Simulation summary

cubic PuMn2 (space group #227) / v2-sregTM / density of electronic states g(E) within roughly 0.2 eV on either side of the Fermi level: 2.491 states/eV per atom
trigonal Ga4N3As (space group #156), biaxially strained by +1.5% in the (10-10) plane / MS-PBEl / density of electronic states g(E) within roughly 0.2 eV on either side of the Fermi level: 0.100 states/eV per atom
tetragonal Ti2WCr3 (space group #123) / DFT (LDA) / density of electronic states g(E) within roughly 0.2 eV on either side of the Fermi level: 1.430 states/eV per atom / largest local magnetic moment (spin contribution): 0.000 μ_B
Cu3SbSe4 (space group I-42m), -1.5% biaxial strain in the (110) plane / DFT-HSE06 / density of electronic states g(E) within roughly 0.2 eV on either side of the Fermi level: 0.059 states/eV per atom
NiCu5 (space group P2/m) / DFT-r2SCAN / density of electronic states g(E) within roughly 0.2 eV on either side of the Fermi level: 0.394 states/eV per atom
tetragonal MgScGa2 (space group #123) / DFT (LDA) / density of electronic states g(E) within roughly 0.2 eV on either side of the Fermi level: 0.294 states/eV per atom
tetragonal Al3Zr (space group #123), in the Mg3Zr lattice / DFT-r2SCAN / density of electronic states g(E) within roughly 0.2 eV on either side of the Fermi level: 0.748 states/eV per atom / avg. Fermi velocity vF: 4.415 10⁵ m/s / orientationally averaged unscreened plasma frequency: 5.167 eV / Drude ħω_p (ab-plane component): 4.981 eV / Drude plasma energy ħω_p along the c axis: 5.518 eV / orientationally averaged ρλ figure of merit: 11.48 10⁻¹⁶ Ω m²
rhombohedral CaCu2Sn (space group #166) / LDA (VWN)+SOC / density of electronic states g(E) within roughly 0.2 eV on either side of the Fermi level: 0.268 states/eV per atom
TiNi2Sn (space group Fm-3m) / DFT-PBEsol / density of electronic states g(E) within roughly 0.2 eV on either side of the Fermi level: 0.655 states/eV per atom / avg. Fermi velocity vF: 3.059 10⁵ m/s
monoclinic CuAl5 (space group #12) / MS2 / density of electronic states g(E) within roughly 0.2 eV on either side of the Fermi level: 0.363 states/eV per atom
L12 CrPt3 (space group #221), biaxially strained by +3% in the (110) plane / WC / density of electronic states g(E) within roughly 0.2 eV on either side of the Fermi level: 1.256 states/eV per atom / avg. Fermi velocity vF: 3.061 10⁵ m/s / spin polarisation near the Fermi level: 57.01 % / largest local magnetic moment (spin contribution): 2.728 μ_B; vs lab value: unstrained CrPt3 (Pm-3m): ordered moment 2.22 μB (for Cr, 300 K, ordered alloy)
rhombohedral VMo2CrO6 (space group #146), pressurized to 6 GPa / DFT-HSE06 / density of electronic states g(E) within roughly 0.2 eV on either side of the Fermi level: 0.269 states/eV per atom
hexagonal Mg6PdIn2 (space group #189) / DFT-r2SCAN / density of electronic states g(E) within roughly 0.2 eV on either side of the Fermi level: 0.324 states/eV per atom
orthorhombic Ag3Pd3InSb (space group #44), biaxially strained by +1.2% in the (010) plane / DFT-PBEsol / density of electronic states g(E) within roughly 0.2 eV on either side of the Fermi level: 0.381 states/eV per atom / energy difference ΔE with respect to the unstrained lattice: 2.888 meV/atom / average in-plane stress (σxx + σyy)/2 (tensile > 0): 2.214 GPa
L12 Fe3Ge, biaxially strained by +1.6% in the (001) plane / mBEEF / density of electronic states g(E) within roughly 0.2 eV on either side of the Fermi level: 0.470 states/eV per atom / avg. Fermi velocity vF: 4.628 10⁵ m/s / spin polarisation near the Fermi level: 6.88 % / largest local magnetic moment (spin contribution): 2.618 μ_B / energy difference ΔE with respect to the unstrained lattice: 1.685 meV/atom / average in-plane stress (σxx + σyy)/2 (tensile > 0): 1.740 GPa; vs lab value: unstrained Fe3Ge (Pm-3m): ordered moment 2.2 μB (for Fe, magnetization and Mossbauer spectroscopy)
tetragonal TaPt2Ag (space group #139), in the HfPt2Ag lattice / HSEsol / density of electronic states g(E) within roughly 0.2 eV on either side of the Fermi level: 0.313 states/eV per atom / avg. Fermi velocity vF: 2.519 10⁵ m/s